Q: What does linear response in r2SCAN give for trigonal Ti2C (R-3m) (spin-orbit: if heavy)?
A: The electron-phonon coupling constant λ is 0.40.

Task: estimate the r2SCAN with spin–orbit coupling result for Li2 P2 S6 (C2/m).
Answer: magnitude of the valence-band spin splitting 0.00 meV, valence-band spin-splitting constant 0.00 eV Å, spin splitting ΔCB 0.00 meV and spin-splitting parameter α of the conduction band 0.00 eV Å

Task: estimate the r2SCAN meta-GGA result for Al1 Ni3 Zn2 (P4/mmm) (remark: metallic, and in good metals electrons carry most of the heat).
Answer: K/μ 3.43, longitudinal sound velocity 5.47 km s⁻¹, transverse wave speed cT 2.51 km s⁻¹, vm 2.82 km s⁻¹, Debye characteristic temperature 371 K and glass limit of κ_lat 1.1 W/(m K)

Task: estimate the LC-ωPBE result for Cd1 Eu1 Ge1 S4 (Ama2) (r2SCAN-optimized structure).
Answer: calculated electronic band gap 7.18 eV
As measured, Cd1 Eu1 Ge1 S4 (Ama2) has a band gap of 2.5 eV.

Q: What does r2SCAN+rVV10 give for As1 S1 Sb2 Y4 (P2/m)?
A: The minimum Y–As interatomic distance is 2.89 Å, the minimum Y–S interatomic distance is 2.90 Å and the minimum Y–Sb interatomic distance is 3.03 Å.

Task: estimate the r2SCAN meta-GGA result for Sr2IrO4 (I4/mmm).
Answer: Weiss temperature θW 374 K
As measured, Sr2IrO4 (I41/acd) has a Curie-Weiss temperature of 236 K (single crystal, magnetization).

Task: estimate the r2SCAN meta-GGA result for Rb1 Ru1 S2 (C2/c) (under 6 GPa pressure).
Answer: average volume per atom 22.1 Å³ per atom

Task: estimate the r2SCAN meta-GGA result for Co1 Ga1 Ge2 (P2/c).
Answer: heat of formation -0.06 eV atom⁻¹